Calculated properties

1. Rh2ZnIn (P4/mmm): r²SCAN average volume per atom 14.8 Å^3/atom
2. Y2ScInN4 (P4/mmm), (001) in-plane biaxial strain of -1%: PET-MAD-S 1.6 (machine-learned potential) average volume per atom 13.2 Å^3/atom
3. NiCuZn (I4mm): r²SCAN average volume per atom 11.6 Å^3/atom
4. Ag2HgGeO4 (Fmm2): r²SCAN average volume per atom 15.3 Å^3/atom
5. Cu3Sb2 (Ibam): r²SCAN average volume per atom 17.9 Å^3/atom
6. Sr2ErPt4Si3 (P-4m2): MACE-MPA-0 (machine-learned potential) average volume per atom 20.3 Å^3/atom
7. PbC2O4 (P-1): r2SCAN+rVV10 average volume per atom 12.8 Å^3/atom
8. Pt2Te3 (R-3m): r2SCAN+rVV10 average volume per atom 24.0 Å^3/atom [expt.: volume = 23.54 Å³/atom (diffraction)]
9. zabuyelite (dilithium carbonate) (C2/c): MS2 average volume per atom 9.6 Å^3/atom [expt.: volume = 9.88 Å³/atom (diffraction)]
10. MnAu3Cd (P21/m): SevenNet-0 (machine-learned potential) average volume per atom 18.1 Å^3/atom
11. CuAl8 (I4/mmm), (001) in-plane biaxial strain of -1%: HSEsol average volume per atom 15.3 Å^3/atom
12. trimagnesium diphosphide (Mg3P2) (C2/m), (001) in-plane biaxial strain of -0.8%: SevenNet-0 (machine-learned potential) average volume per atom 20.0 Å^3/atom [expt.: unstrained Mg3P2 (Pn-3m): volume = 20.75 Å³/atom (diffraction)]
13. Ti3Cu4SiGe (P-6): r²SCAN average volume per atom 13.8 Å^3/atom
14. NiRhAl2 (P4/mmm): r²SCAN average volume per atom 12.5 Å^3/atom
15. YTi2S4I (P4/mmm), (001) in-plane biaxial strain of -2%: PET-OMAD-S (machine-learned potential) average volume per atom 23.9 Å^3/atom
16. CaMgSb (I4/mmm): r²SCAN average volume per atom 26.8 Å^3/atom
17. Ta4AuC2As (P-6m2): GGA-PBEsol average volume per atom 14.2 Å^3/atom
18. Ge2Si (Imm2): r²SCAN average volume per atom 21.8 Å^3/atom
19. PMCA copper zinc tin sulphide: GGA-PBEsol average volume per atom 19.4 Å^3/atom [expt.: Cu2ZnSnS4 (I-4): volume = 20.02 Å³/atom (293 K, diffraction)]
20. Mg3Ru2In5 (Pm): r²SCAN average volume per atom 20.3 Å^3/atom
21. Eu3ReO6(BO3) (P63): r²SCAN average volume per atom 12.8 Å^3/atom
22. W2Co3Ir3 (Pm): r²SCAN average volume per atom 13.2 Å^3/atom
23. BeZnSeTe (Pmm2): GGA-PBEsol average volume per atom 22.2 Å^3/atom
24. Rb3CdPu2O9 (Cm): r²SCAN average volume per atom 15.7 Å^3/atom